Calculated properties

intermetallic CoNi14In7 (Cm) by r2SCAN (remark: the magnetic order is undecided) -> net moment 0.0 μB per atom
lithium aluminum sulfide LiAlS2 (R-3m) by r2SCAN -> energy of formation -1.4 eV per atom
indium gallium nitride In2GaN3 (I4/mmm) by PBEsol -> lowest optical phonon at the zone centre (negative if imaginary) -170.7 cm⁻¹
Br/Ge4/H at an electron density of 4.5×10¹² cm⁻² by our DFT code (LDA, charged gate) -> Stark shift of the gap 28 meV, gate voltage -0.536 V, capacitance-equivalent thickness 2.02 nm
fluorite-type LaH2 (Fm-3m) by PBEsol -> resistivity at 300 K 16 μΩ cm [experiment: resistivity 30 μΩ cm (295 K)]
sodium hafnium sulfide Na2HfS3 (C2/m) by r2SCAN -> density 4.28 g/cm³, energy above competing phases -182 meV/atom, cohesive energy 4.62 eV/atom
Pb2FeVO6 (I4mm) by r2SCAN+U -> density 7.78 g/cm³
scandium titanium chloride ScTi5Cl12 (P1) by r2SCAN+U+rVV10 (remark: the magnetic order is undecided) -> largest atomic moment 1.70 μB, magnetisation 0.03 T
Heusler Pd2LiGe (Fm-3m), uniaxially strained by -2% along [001] by PET-MAD-S 1.6 (machine-learned potential) -> energy relative to the unstrained cell -0.105 meV/atom, uniaxial stress, positive in tension 0.086 GPa
indium titanium niobium nitride InTiNbN4 (Cmc21) by r2SCAN -> density 6.62 g/cm³, cohesive energy 5.50 eV/atom
KH3Se2 (Cm) by HSE06 -> theoretical least direct gap 4.04 eV
Pt7TeO16 (C2/m) by r2SCAN -> density 10.87 g/cm³, energy above competing phases 54 meV/atom, cohesive energy 4.24 eV/atom, states at Fermi level 0.21 per eV per atom
BiBO3 (Pna21) by HSE06 -> theoretical least direct gap 4.90 eV
Ga2B2N3As (R3m), at p = 1 GPa by rev-vdW-DF2 -> volume 11 Å³ per atom
strontium tantalum molybdenum oxide Sr2TaMoO6 (Fm-3m) by r2SCAN -> density 6.93 g/cm³, cohesive energy 6.39 eV/atom
GaP containing 10^20.1 Be atoms/cm³, grown at 1000 °C and anion richness 0.6 (0 = anion-poor, 1 = anion-rich) by VASP (PBEsol with hybrid band edges) -> log10 of the holes per cm³ 19.48, acceptor level 0.0392 eV, supersaturation 0.134 eV
samarium platinum silicide SmPtSi (I41md), (110) surface plane by r2SCAN -> work function 3.8 eV
lithium beryllium aluminum nitride LiBe4Al3N6 (P-3m1) by r2SCAN -> volume 8 Å³ per atom
MnGeTe3 (R-3) by PBE -> largest atomic moment 3.51 μB, magnetisation 0.27 T, size of the spin polarisation at Fermi level 68 %, lead of parallel spins over the best other order 22 meV per magnetic atom
sodium neodymium sulfide NaNdS2 (R-3m), (0001) surface plane by r2SCAN -> surface energy 0.5 J/m²
Cs2PdI6 (I4/mmm) by r2SCAN+rVV10 -> mass that the first step gives off as I 22.4 %
Ba3Ge2C6H3 (R3m) by PBEsol -> phonon-limited resistivity at 300 K along the best direction 14.08 μΩ cm, ratio of the highest to the lowest resistivity by direction 26.42, phonon-limited resistivity at 77 K by Ziman's formula 2.94 μΩ cm, rise of the phonon-limited resistivity with temperature at 300 K 0.564 % per K, Drude lifetime of the electrons at 300 K 34.3 fs, plasma energy in PBEsol 2.62 eV
GeSi3 (P3m1) by PET-OMAD-S (machine-learned potential) -> bulk modulus 82 GPa
CsCl-type CsH by PBE+D3(BJ) -> mean electronic relative permittivity 3.557